DFT results

MgYAuAg, (110) thin film, approximately 7 Å thick | r2SCAN | density of states within about 0.2 eV of the Fermi level 0.567 states/eV per atom
RbScTe2 (P-3m1) | LDA | lowest optical phonon at the zone centre (negative if imaginary) 63.31 cm⁻¹
B8 AlP | r2SCAN | phonon energy below which half of the resistivity at 77 K lies 22 meV
KCmCl4 (P-1) | r2SCAN+rVV10 shifted to the HSE06 gap | onset of direct absorption at 1 per μm 6.06 eV | calculated onset above band gap 0.12 eV | onset of direct absorption at 10 per μm 6.21 eV | direct absorption at 589 nm 0.00 per μm | efficiency of an ideal solar cell 0.5 μm thick by direct absorption 0.0 %
TiIrCu4 (F-43m) | PBEsol | volume 12.3 Å³ per atom
CuAl0.1Sc0.9O2 (P63/mmc), random alloy | HSE06 | gaps to the conduction edge at other points (near k = (0.42, 0.15, 0.06)) 3.93 eV | gaps to the conduction edge at other points (Γ) 3.94 eV
TaCrAl6 (P4/mmm) | PBEsol | lowest optical phonon at the zone centre (negative if imaginary) 135.5 cm⁻¹
Mn2Nb3VO12 (Pc) | r2SCAN+U | electrons per atom (filled shells, O 2p) 4.9 | band centre from the valence band top (filled shells, O 2p) -3.67 eV
Sn2Se3 (Cc) | r2SCAN+rVV10 | mean phonon frequency (Sn) 114 cm-1 | mean phonon frequency (Se) 122 cm-1
Cs2ZnZr2F12·6H2O (P2_1/c) | HSE06 | calculated band gap 7.68 eV
YZr2Au4Zn (R-3m) | r2SCAN | density of states within about 0.2 eV of the Fermi level 0.671 states/eV per atom
PbCu2O3 (C2/c) | r2SCAN+U (remark: not an altermagnet) | spin polarisation of a current along its best direction 0.00 % | largest altermagnetic splitting 0.00 eV | mean altermagnetic splitting 0.000 eV
antiperovskite Rb3AuO (Pm-3m) | r2SCAN+rVV10 shifted to the HSE06 gap | direct absorption at 589 nm 6.9 per μm | efficiency of an ideal solar cell 0.5 μm thick by direct absorption 28.5 %
CaGa2Se2Te2 (Cccm) | HSE06 | formation energy -0.96 eV per atom
ZrTaSi (P4/nmm) | PET-OMAD-S (machine-learned potential) | lowest optical phonon at the zone centre (negative if imaginary) 127.0 cm⁻¹
LaPtCuGa5 (Imm2) | r2SCAN | states at Fermi level with spin-orbit coupling 0.36 per eV per atom
Ta2Ge (I4/mmm) | r2SCAN+SOC | density of states within about 0.2 eV of the Fermi level 0.402 states/eV per atom | mean Fermi velocity 5.634 10⁵ m/s
Ca2Pt4AgGe3 (P-4m2) | r2SCAN | permittivity at 633 nm (ε1) -6.6 | permittivity at 633 nm (ε2) 13
Ta3B2 (P4/mbm), biaxially strained by -4.5% in the (110) plane | LDA (VWN)+SOC | density of states within about 0.2 eV of the Fermi level 0.282 states/eV per atom
Ta6VPd (I4/mmm) | r2SCAN | states at Fermi level with spin-orbit coupling 0.75 per eV per atom
bilayer of Mn3Te4 | r2SCAN+rVV10 | normal stiffness 60.4 GPa/nm | shear stiffness 13.6 GPa/nm | gap between the layers' outermost nuclei 2.76 Å
Y2ScInS6 (R3), Mn dopant on a Sc site | r2SCAN with HSE06 band edges | emission width at 300 K (electron capture at charge 0) 0.41 eV
cubic PrMg2 (110)/cubic ZnS (110) interface | r2SCAN+rVV10 | shortest distance across 2.46 Å | interface dipole -1.35 eV
BN on WSe2 | r2SCAN+rVV10 | binding energy 17.3 meV/Å² | spacing 3.50 Å | interface dipole -0.150 eV
antifluorite K2Se, r2SCAN+rVV10 optimized structure | G0W0 and the Bethe-Salpeter equation, for the lowest exciton, which may be dark or indirect (remark: estimated for the indirect exciton, with the direct one at 3.62 eV) | calculated optical gap 3.54 eV
Mg7Rh3 (C2/m) | r2SCAN | interband ε2 (0.5 eV) 65 | interband ε2 (0.75 eV) 36 | interband ε2 (1 eV) 26 | interband ε2 (1.25 eV) 19 | interband ε2 (1.5 eV) 14 | interband ε2 (2 eV) 15
Tl5I2Br3 (C2/m) | HSE06 | calculated band gap 2.58 eV
Cs2Sn2O3 (Pnma) | r2SCAN+rVV10 | rms displacement at 298 K (Cs, a) 0.157 Å | rms displacement at 298 K (Cs, b) 0.146 Å | rms displacement at 298 K (Cs, c) 0.153 Å | rms displacement at 298 K (Sn, a) 0.135 Å | rms displacement at 298 K (Sn, b) 0.110 Å | rms displacement at 298 K (Sn, c) 0.120 Å
Sr2Rh2Si (C2/c), (11-1) surface | r2SCAN | work function 2.35 eV
AuCu3Sn4 (C2/m), biaxially strained by -0.8% in the (100) plane | PBEsol | calculated band gap 0.00 eV
MgPd2Bi (Fm-3m) | r2SCAN | mean Bader charge (Mg) 1.61 e | mean Bader charge (Pd) -0.87 e | mean Bader charge (Bi) 0.14 e
bismuthinite (Bi2S3) | rev-vdW-DF2 | volume 25.1 Å³ per atom [experiment: volume = 25.36 Å³/atom (diffraction)]